Computed values

AcMgZn2In (#119) / r²SCAN / E_above_hull: 0.0 meV atom⁻¹ / atomisation energy per atom: 2.53 eV/atom / DOS(E_F): 0.48 per eV per atom / γ_band: 5.65 mJ/(mol K²) / D_calc: 6.95 g/cc / SOC-corrected formation energy: -0.417 eV/atom
KZnIn6 (#123) / r²SCAN / E_above_hull: 3 meV atom⁻¹ / atomisation energy per atom: 2.25 eV/atom / DOS(E_F): 0.23 per eV per atom / γ_band: 4.32 mJ/(mol K²) / D_calc: 5.93 g/cc
SrLaSi2 (#63) / r²SCAN / E_above_hull: 0.0 meV atom⁻¹ / atomisation energy per atom: 4.45 eV/atom / DOS(E_F): 0.28 per eV per atom / γ_band: 2.68 mJ/(mol K²) / D_calc: 4.29 g/cc
Ba3Au3In8 (#71) / r²SCAN / E_above_hull: 83 meV atom⁻¹ / atomisation energy per atom: 3.09 eV/atom / DOS(E_F): 0.42 per eV per atom / γ_band: 13.9 mJ/(mol K²) / D_calc: 8.14 g/cc / SOC-corrected formation energy: -0.550 eV/atom
InSnSeI (#156) / r2SCAN+rVV10 / E_above_hull: 134 meV atom⁻¹ / atomisation energy per atom: 2.96 eV/atom / DOS(E_F): 0.03 per eV per atom / γ_band: 0.24 mJ/(mol K²) / D_calc: 5.50 g/cc / SOC-corrected formation energy: -0.385 eV/atom
Sc2MgIn9 (#123) / r²SCAN / E_above_hull: 30 meV atom⁻¹ / atomisation energy per atom: 2.88 eV/atom / DOS(E_F): 0.45 per eV per atom / γ_band: 12.8 mJ/(mol K²) / D_calc: 6.87 g/cc
FePt2Al4 (#166) / r²SCAN / E_above_hull: 3 meV atom⁻¹ / atomisation energy per atom: 5.19 eV/atom / DOS(E_F): 0.22 per eV per atom / γ_band: 3.64 mJ/(mol K²) / D_calc: 8.79 g/cc / SOC-corrected formation energy: -0.840 eV/atom
CaRhGa2 (#62) / r²SCAN / E_above_hull: 0.0 meV atom⁻¹ / atomisation energy per atom: 4.02 eV/atom / DOS(E_F): 0.31 per eV per atom / γ_band: 2.92 mJ/(mol K²) / D_calc: 6.26 g/cc
Ca2ZnAl3 (Cm) / r²SCAN / E_above_hull: 13 meV atom⁻¹ / atomisation energy per atom: 3.08 eV/atom / DOS(E_F): 0.37 per eV per atom / γ_band: 5.16 mJ/(mol K²) / D_calc: 2.85 g/cc
Sc2ZrS3 (#194) / r²SCAN / E_above_hull: 90 meV atom⁻¹ / atomisation energy per atom: 5.71 eV/atom / DOS(E_F): 0.38 per eV per atom / γ_band: 5.34 mJ/(mol K²) / D_calc: 4.33 g/cc
VTe3 (#11) / r2SCAN+rVV10 / E_above_hull: 119 meV atom⁻¹ / atomisation energy per atom: 3.40 eV/atom / DOS(E_F): 0.32 per eV per atom / γ_band: 3.00 mJ/(mol K²) / D_calc: 6.49 g/cc / SOC-corrected formation energy: -0.288 eV/atom
ZrCuGa (P63/mmc) / r²SCAN / E_above_hull: 25 meV atom⁻¹ / atomisation energy per atom: 4.63 eV/atom / DOS(E_F): 0.74 per eV per atom / γ_band: 5.25 mJ/(mol K²) / D_calc: 7.54 g/cc
NiRuGa2 (#123) / r²SCAN / E_above_hull: 10 meV atom⁻¹ / atomisation energy per atom: 4.55 eV/atom / DOS(E_F): 0.34 per eV per atom / γ_band: 3.20 mJ/(mol K²) / D_calc: 9.73 g/cc
Sc11Ru4Sn9 (#65) / r²SCAN / E_above_hull: 64 meV atom⁻¹ / atomisation energy per atom: 4.75 eV/atom / DOS(E_F): 0.43 per eV per atom / γ_band: 24.2 mJ/(mol K²) / D_calc: 6.60 g/cc / SOC-corrected formation energy: -0.633 eV/atom
SrMg2PtSi (#107) / r²SCAN / E_above_hull: 68 meV atom⁻¹ / atomisation energy per atom: 3.76 eV/atom / DOS(E_F): 0.35 per eV per atom / γ_band: 4.10 mJ/(mol K²) / D_calc: 5.39 g/cc / SOC-corrected formation energy: -0.636 eV/atom
AgMnBr6 (#12) / r2SCAN+U+rVV10 / E_above_hull: 127 meV atom⁻¹ / DOS(E_F): 0.29 per eV per atom / γ_band: 5.36 mJ/(mol K²) / D_calc: 4.62 g/cc
SrPd2O4 (#88) / r²SCAN / E_above_hull: 48 meV atom⁻¹ / atomisation energy per atom: 4.36 eV/atom / DOS(E_F): 0.34 per eV per atom / γ_band: 5.60 mJ/(mol K²) / D_calc: 6.52 g/cc
Zintl phase NaTl / r²SCAN / E_above_hull: 0.0 meV atom⁻¹ / atomisation energy per atom: 1.75 eV/atom / DOS(E_F): 0.26 per eV per atom / γ_band: 1.24 mJ/(mol K²) / D_calc: 7.19 g/cc / SOC-corrected formation energy: -0.212 eV/atom [expt.: formation enthalpy = -37.65 kJ/mol, or -0.1951 eV/atom (quoted from Kubaschewski)]
BaSrRhO4 (#107) / r²SCAN / E_above_hull: 32 meV atom⁻¹ / atomisation energy per atom: 5.12 eV/atom / DOS(E_F): 0.34 per eV per atom / γ_band: 5.67 mJ/(mol K²) / D_calc: 6.43 g/cc
Cu3Si (#194) / r²SCAN / E_above_hull: 56 meV atom⁻¹ / atomisation energy per atom: 4.11 eV/atom / DOS(E_F): 0.25 per eV per atom / γ_band: 2.40 mJ/(mol K²) / D_calc: 7.29 g/cc
MgZr4Au5 (#123) / r²SCAN / E_above_hull: 69 meV atom⁻¹ / atomisation energy per atom: 4.71 eV/atom / DOS(E_F): 0.72 per eV per atom / γ_band: 16.9 mJ/(mol K²) / D_calc: 11.83 g/cc
Ni3Pt12Zn (P4/mmm) / r²SCAN / E_above_hull: 15 meV atom⁻¹ / atomisation energy per atom: 5.38 eV/atom / DOS(E_F): 1.18 per eV per atom / γ_band: 44.6 mJ/(mol K²) / D_calc: 18.61 g/cc / SOC-corrected formation energy: -0.144 eV/atom
Zr4CBi2N (P-3m1) / r²SCAN / E_above_hull: 90 meV atom⁻¹ / atomisation energy per atom: 5.88 eV/atom / DOS(E_F): 0.46 per eV per atom / γ_band: 8.72 mJ/(mol K²) / D_calc: 9.07 g/cc / SOC-corrected formation energy: -0.898 eV/atom
TmAgGe (P-62m) / r²SCAN / E_above_hull: 0.0 meV atom⁻¹ / DOS(E_F): 0.10 per eV per atom / γ_band: 0.69 mJ/(mol K²) / D_calc: 9.73 g/cc
NiPt (P-6m2) / r²SCAN / E_above_hull: 103 meV atom⁻¹ / atomisation energy per atom: 5.20 eV/atom / DOS(E_F): 1.10 per eV per atom / γ_band: 5.20 mJ/(mol K²) / D_calc: 15.81 g/cc / SOC-corrected formation energy: -0.024 eV/atom [expt.: NiPt (P4/mmm): formation enthalpy = -19 kJ/mol (298 K, calorimetry); Pt0.5Ni0.5 (alloy, disordered fcc, Fm-3m): Sommerfeld coefficient = 12.81 mJ/(mol K²) (polycrystal, disordered, low-temperature specific heat)]
Na2AuSb2 (#12) / r2SCAN+rVV10 / E_above_hull: 18 meV atom⁻¹ / atomisation energy per atom: 2.73 eV/atom / DOS(E_F): 0.30 per eV per atom / γ_band: 3.50 mJ/(mol K²) / D_calc: 6.27 g/cc / SOC-corrected formation energy: -0.400 eV/atom
Ti3Ge (#63) / r²SCAN / E_above_hull: 47 meV atom⁻¹ / atomisation energy per atom: 4.94 eV/atom / DOS(E_F): 0.48 per eV per atom / γ_band: 4.48 mJ/(mol K²) / D_calc: 5.60 g/cc
Sc2TiAl (#123) / r²SCAN / E_above_hull: 59 meV atom⁻¹ / atomisation energy per atom: 4.32 eV/atom / DOS(E_F): 0.61 per eV per atom / γ_band: 5.72 mJ/(mol K²) / D_calc: 3.38 g/cc
MgPd2In2 (#164) / r²SCAN / E_above_hull: 0.0 meV atom⁻¹ / atomisation energy per atom: 3.56 eV/atom / DOS(E_F): 0.32 per eV per atom / γ_band: 3.85 mJ/(mol K²) / D_calc: 8.03 g/cc
BaSn3Ge (Cm) / r²SCAN / E_above_hull: 121 meV atom⁻¹ / atomisation energy per atom: 3.44 eV/atom / DOS(E_F): 0.36 per eV per atom / γ_band: 4.25 mJ/(mol K²) / D_calc: 6.14 g/cc / SOC-corrected formation energy: -0.296 eV/atom
K3MnCr2Se6 (#12) / r²SCAN / E_above_hull: 37 meV atom⁻¹ / atomisation energy per atom: 3.41 eV/atom / DOS(E_F): 0.29 per eV per atom / γ_band: 8.0 mJ/(mol K²) / D_calc: 4.35 g/cc
Au3In2Sn2 (#12) / r²SCAN / E_above_hull: 60 meV atom⁻¹ / atomisation energy per atom: 3.23 eV/atom / DOS(E_F): 0.36 per eV per atom / γ_band: 5.95 mJ/(mol K²) / D_calc: 10.51 g/cc / SOC-corrected formation energy: -0.160 eV/atom